DFT results

r²SCAN gives Sc15IrW16N48 in #1 a calculated density of 8.05 g/cm3 and a cohesive energy of 6.34 eV/atom.
r²SCAN gives Sc2CuAu in #225 a calculated density of 7.97 g/cm3, an E_compound − E_competing phases of 7 meV per atom, a cohesive energy of 4.41 eV/atom and a DOS(E_F) of 0.58 per eV per atom.
r²SCAN gives La3ScMg2 in #123 a real part of the relative permittivity at 633 nm of -5.5 and an imaginary dielectric function ε_2(633 nm) of 19.
r²SCAN+rVV10 predicts that Li2In2GeS6 in #9 has a theoretical E_g^dir of 2.41 eV. When it is measured, the optical gap is 3.45 eV (at an unstated temperature).